Simulation summary

When Ca2MgPt2 in Immm is calculated with PBEsol with spin–orbit coupling, the ρ(300 K) is 11 micro-ohm cm.

When SrCa2SSe2 in Immm, orthorhombic (-1.2% biaxial strain in the (001) plane) is calculated with PBEsol (remark: without LO-TO splitting), the highest optical phonon frequency at Γ is 239 cm^-1.

When K3I2Br in P-3m1 is calculated with r2SCAN+rVV10 (remark: without LO-TO splitting), the highest optical phonon frequency at Γ is 145 cm^-1.

When Cs8Ag2HgO in P-1, triclinic is calculated with r2SCAN, the shortest Ag–Ag bond length is 2.83 Å, the nearest-neighbour Cs–O distance is 2.84 Å, the nearest-neighbour Cs–Hg distance is 3.64 Å and the nearest-neighbour Cs–Ag distance is 3.80 Å.

When AgNiP in P4/nmm, tetragonal is calculated with optB86b-vdW, the density of electronic states g(E) within roughly 0.2 eV on either side of the Fermi level is 0.710 states/eV per atom.

We ran r2SCAN on CaMnB4 in Pbam, orthorhombic and found that its cell volume per atom is 10 Å³/atom.

We ran r2SCAN+U on Ba2Nd2Fe4O11 in Cmmm, orthorhombic and found that its average electron effective mass is 2.10 m_0.

When Y2PdZn7 in P-4m2, tetragonal is calculated with r2SCAN, the average Bader volume per Y atom is 16.6 Å³, the average Bader volume per Pd atom is 21.9 Å³ and the average Bader volume per Zn atom is 17.4 Å³.

When La2B8O15 in P2/c, monoclinic is calculated with r2SCAN, the rms vibrational amplitude of lanthanum along a single axis at T = 298 K is 0.068 Å, the rms vibrational amplitude of boron along a single axis at T = 298 K is 0.059 Å and the rms vibrational amplitude of oxygen along a single axis at T = 298 K is 0.066 Å.

We ran HSE06 with spin–orbit coupling on CB electrons in Ba3ScTe5 in P63/mcm, hexagonal and found that its (PF/τ)_max (300 K) is 0.026 ×10¹⁰ W/(m K² s).

We ran rVV10 on Sb2Se3 in P-1, triclinic and found that its cell volume per atom is 32 Å³/atom. In experiments on Sb2Se3 (Pnma), the volume is 26.92 Å³/atom (diffraction).

When a Mn dopant on a Bi site (MnBi) in BiTeI in P21/m, monoclinic is calculated with r2SCAN+rVV10 with HSE06 band edges, the ZPL of the conduction-band-to-defect transition (initial charge state 0) is 1.17 eV.

We ran HSE06 on a Ru dopant on a Ti site (RuTi) in ordered PbZr0.5Ti0.5O3 in R3m, rhombohedral and found that its ε(2-/-) − E_v is 2.73 eV and its E_c − ε(2-/-) is 1.17 eV.

We ran PBEsol on KNa2VO4 in I-42m, tetragonal (at 2.5 GPa) and found that its min. optical phonon freq. at Γ (imag. as negative) is 142.9 cm^-1, its average high-frequency dielectric constant is 2.935, its n_∞ (orientational average) is 1.713 and its optical anisotropy Δn (n_e − n_o) is 0.007.

When hole transport in AgBS2 in I-42d, tetragonal is calculated with HSE06 with spin–orbit coupling, the (PF/τ)_max (300 K) is 29 ×10¹⁰ W/(m K² s), the (PF/τ)_max (600 K) is 72 ×10¹⁰ W/(m K² s) and the (PF/τ)_max (900 K) is 100 ×10¹⁰ W/(m K² s).

When NiPS in Pbcn, orthorhombic is calculated with HSE06+D3, the formation enthalpy is -0.6 eV atom⁻¹.

We ran r2SCAN+rVV10 on C10H18N2O7 in Pc, monoclinic and found that its elastic constant C11 is 43.6 GPa, its elastic constant C12 is 12.3 GPa, its elastic constant C13 is 14.8 GPa, its elastic constant C22 is 41.6 GPa, its elastic constant C23 is 13.6 GPa and its elastic constant C33 is 37.9 GPa.

When SrAg2SnSeS3 in P1, triclinic is calculated with r2SCAN+rVV10, the r.m.s. amplitude of vibration of sulfur parallel to the a axis at 298 K is 0.124 Å, the r.m.s. amplitude of vibration of sulfur parallel to the b axis at 298 K is 0.129 Å and the rms displacement of S along c at 298 K is 0.123 Å.

When RbCr(SO4)2 in P-3, trigonal (at 600 K) is calculated with r2SCAN+U, the v_median of heat-carrying phonons is 2.8 km/s and the κ-weighted median phonon relaxation time is 0.84 ps.

We ran r2SCAN on Ba3Pd7B2 in R-3m, rhombohedral and found that its mean imaginary part of the interband dielectric function from 800 to 2500 nm is 28.

When Sr2ZnBiN in P21/m is calculated with r2SCAN+rVV10, the gravimetric heat capacity at constant volume (298 K) is 0.250 J g⁻¹ K⁻¹.

When Fe on Cu's site in CuGaTeSe in Cc is calculated with r2SCAN+rVV10 with HSE06 band edges, the unpaired-electron count n_unp at a net charge of +1 is 4 and the unpaired-electron count n_unp at a net charge of 0 is 3.

When Sr2TeSe in R3m is calculated with r2SCAN+rVV10, the B/G ratio is 1.71, the longitudinal speed of sound is 3.91 km/s, the transverse speed of sound is 2.25 km/s, the average elastic wave velocity v_m is 2.49 km/s, the θ_Debye is 230 K and the κ_min is 0.45 W m⁻¹ K⁻¹.

When Fe3Ni3Al2 in Pmmm, orthorhombic is calculated with r2SCAN, the real dielectric function ε_1(633 nm) is -1.6 and the dielectric loss factor ε″ at 633 nm wavelength is 16.

We ran r2SCAN on BaSnBi2 in Cmcm, orthorhombic (+2% biaxial strain in the (100) plane) and found that its unit-cell parameter a is 4.758 Å, its b-axis lattice constant is 12.80 Å, its c is 9.380 Å, its calculated density is 7.837 g/cm3, its average nearest-neighbor distance is 3.322 Å and its shortest bond length from Ba to its first coordination sphere is 3.599 Å.

When TlCuHg2F8 in P-1 is calculated with r2SCAN, the calculated E_g is 0.0 eV.

We ran r2SCAN on TaCuZn2 in P4mm, tetragonal and found that its 5d-projected electron count per Ta site in the occupied bands is 4.4, its mean energy of the filled tantalum 5d states measured from the Fermi level is -2.14 eV, its 3d-projected electron count per Cu site in the occupied bands is 9.7, its mean energy of the filled copper 3d states measured from the Fermi level is -3.42 eV, its 3d-projected electron count per Zn site in the occupied bands is 10 and its mean energy of the filled zinc 3d states measured from the Fermi level is -7.66 eV.

We ran a learned potential, on a structure that it relaxed and DFT didn't on V5CoSi2 in P-4m2 (partner: Cu(111), face: (1 0 1)) and found that its ML force field W_adh for the interface with Cu(111) (MLFF-optimised structure, not re-optimised by DFT) is 3.81 J/m^2 and its W_ad/W_coh with Cu(111) (MLIP energies and geometry, not DFT-relaxed) is 1.07.

We ran r2SCAN on Nd3TaO7 in C2221, orthorhombic and found that its Fröhlich polaron coupling constant for holes is 4.17, its stabilisation energy of the hole polaron is 303 meV and its average ħω_LO is 68 meV.

When ordered Mg0.5Zn0.5TiPd2 in R-3m, rhombohedral is calculated with r2SCAN, the 3d-projected electron count per Ti site in the occupied bands is 2.8, the mean energy of the filled titanium 3d states measured from the Fermi level is -2.28 eV, the 4d-projected electron count per Pd site in the occupied bands is 9.3, the mean energy of the filled palladium 4d states measured from the Fermi level is -3.73 eV, the 3d-projected electron count per Zn site in the occupied bands is 10 and the mean energy of the filled zinc 3d states measured from the Fermi level is -7.34 eV.

We ran r2SCAN on NbMnCoGa in I-4m2, tetragonal and found that its calculated E_g is 0.0 eV.

When PtNi2Cu2Al5 in P4mm is calculated with PET-OMat-S (machine-learned potential), the formation enthalpy is -0.5 eV atom⁻¹.